First-principles data

B2 ZrRu (Pm-3m), (001)-plane biaxial strain: +3%, cell clamped out of plane | DFT (PBEsol) | resistivity times mean free path, ρλ (along c): 17.71 10⁻¹⁶ Ω m² | energy relative to the unstrained cell: 41.45 meV/atom | mean in-plane stress, positive in tension: 12.38 GPa
rutile-type PdF2 (P42/mnm), transition: Néel | r2SCAN fit to orders, mean field | mean-field Néel temperature by the fit to orders: 419 K
LiYF4 (I41/a), species: H2O | DFT (r2SCAN) | energy given off on taking up H2O: 0.64 eV per molecule | mass that the first step takes up as H2O: 0.0 %
gallium phosphide (GaP), +1.6% isotropic strain within the (001) plane | DFT (PBEsol) | bulk modulus: 79 GPa; vs experimental value: unstrained GaP (F-43m): bulk modulus = 88.7 GPa
platinum telluride (PtTe2) (P-3m1) | DFT (PBEsol) | elastic constant C13: 41.29 GPa | elastic constant C33: 67.29 GPa | elastic constant C44: 39.25 GPa | Poisson's ratio (Hill average): 0.256 | longitudinal speed of sound in a polycrystal: 3.417 km/s | transverse speed of sound in a polycrystal: 1.958 km/s
lead zirconium fluoride (PbZrF6) (Cmme) | DFT (r2SCAN) | electronic permittivity by r2SCAN: 2.89
Li2ZrTe3 (C2/m) | DFT (r2SCAN) | magnetic moment: 0.00 μB per atom
thallium palladium fluoride (TlPdF3) (Pm-3m) | DFT (r2SCAN) | density: 7.49 g/cm³ | cohesive energy: 3.37 eV/atom; vs experimental value: density = 7.67 g/cm³ (perovskite, X-ray)
MoTeO5 (P21) | at 0 K, r2SCAN+rVV10 | largest clamped Pockels coefficient r: 19.00 pm/V | largest clamped n³r: 202.5 pm/V | clamped n³r over the permittivity along the field in the best direction: 9.33 pm/V
hafnium bismuth nitride (Hf3BiN) (Cmcm), spin polarisation off | DFT (r2SCAN) | formation energy: -0.83 eV per atom
Sn2TeSe3 (C2/m) | r2SCAN+rVV10 with independent particles and r2SCAN+rVV10's gap, where absorption reaches 1 per μm (remark: by direct transitions alone, 0.42 eV above the indirect gap) | photon energy at which absorption reaches 1 per μm: 0.75 eV
iridium fluoride (IrF3) (R-3c) | DFT (PBE) | volume: 12.8 Å³ per atom; vs experimental value: volume = 12.13 Å³/atom (diffraction)
lanthanum rhenium antimonide (LaRe4Sb12) (Im-3) | DFT (r2SCAN) | density: 9.11 g/cm³ | energy above competing phases: 167 meV/atom | cohesive energy: 3.82 eV/atom | states at Fermi level: 0.68 per eV per atom
TlGa4As2P3 (C2) | r2SCAN+rVV10 | density: 5.43 g/cm³ | energy above competing phases: 54 meV/atom | cohesive energy: 3.47 eV/atom
4 nm thick TiN with Σ5(210) grain boundaries decorated with both Hf and Cl | PBE with saddles | log10 of the lifetime in hours: 13.3 | migration barrier of copper: 1.21 eV | boundary energy: 0.217 J/m²
CsBF4 (Pnma) | DFT (PBEsol) | formation energy: -3.07 eV per atom; vs experimental value: formation enthalpy = -1887.8 kJ/mol (298 K)